r2SCAN meta-GGA predicts that Au₃Mg₂Zn₃ (Amm2) (at the lattice parameters of Mg₂Ir₃Zn₃) has an average nearest-neighbor distance of 2.610 angstrom and a mean Au-site bond distance (CN = 12) of 2.743 angstrom.
r2SCAN+rVV10 predicts that BaLa2O2 (I4/mmm) has a volume per atom of 33.4 A^3/atom.
PET-MAD-S 1.6+D3(BJ) (machine-learned potential) predicts that AlAs₂B₃N₂ (Pmm2) has a frequency of the lowest Γ-point optical mode (negative values denote imaginary frequencies) of -416.8 cm⁻¹.
As measured, C2HgN2O2 (Cmce) has an optical gap of 4.4 eV (optical measurement). evGW0@r2SCAN gives C₂HgN₂O₂ (Cmce) a calculated bandgap energy of 6.43 eV.
In experiments on AlFeO3 (Pna21), the volume is 9.85 Å³/atom (298 K, diffraction). r2SCAN+U gives AlFeO₃ (R-3) a volume per atom of 9.4 A^3/atom.
r2SCAN meta-GGA gives the (110) face of rock-salt yttrium monoselenide (outermost layer YSe, subsurface YSe) an E_vac − EF of 2.82 eV.
r2SCAN+U gives CoO₁₂P₃TiZn (R3c) a phonon free energy Fph(50 K) of 89 meV/atom, a phonon free energy Fph(100 K) of 88 meV/atom, a phonon free energy Fph(200 K) of 80 meV/atom, a phonon free energy Fph(298 K) of 66 meV/atom, a phonon free energy Fph(600 K) of -9 meV/atom and a phonon free energy Fph(1000 K) of -160 meV/atom.
HSE06 hybrid DFT predicts that interstitial hydrogen in CsPrS₂ (R-3m) (remark: 4f levels left out) has a (+/-) CTL above the VBM of 2.14 eV and a (+/-) CTL below the CBM of 0.87 eV.